Computed values

| compound | space group | functional | result | observed |
|---|---|---|---|---|
| cesium strontium zinc fluoride Cs2SrZn3F12 | R-3m, rhombohedral | HSE06 | max abs(m) in Zn atomic spheres 0.21 Bohr magnetons; max abs(m) in F atomic spheres 0.15 Bohr magnetons | - |
| GaV3O8 | Cm | HSE06 | max abs(m) in V atomic spheres 0.81 Bohr magnetons | - |
| lanthanum cobalt rhenium oxide La5CoRe3O16 | P-1, triclinic | HSE06 | max abs(m) in Co atomic spheres 2.61 Bohr magnetons; max abs(m) in Re atomic spheres 0.86 Bohr magnetons | - |
| NiSbO2 | R-3m, rhombohedral | HSE06 | max abs(m) in Ni atomic spheres 1.69 Bohr magnetons | - |
| C5H12MnN2O9 | P-1, triclinic | HSE06 | max abs(m) in Mn atomic spheres 4.31 Bohr magnetons | - |
| chromic iodide | R-3, rhombohedral | HSE06 | max abs(m) in Cr atomic spheres 3.19 Bohr magnetons | ordered moment 3 μB (for Cr, 4 K, neutron powder diffraction) |
| CaNbWO6 | Pc | HSE06 | max abs(m) in W atomic spheres 0.36 Bohr magnetons | - |
| iron osmium oxide FeOsO4 | I4_1md, tetragonal | HSE06 | max abs(m) in Fe atomic spheres 3.97 Bohr magnetons; max abs(m) in Os atomic spheres 1.29 Bohr magnetons; max abs(m) in O atomic spheres 0.14 Bohr magnetons | - |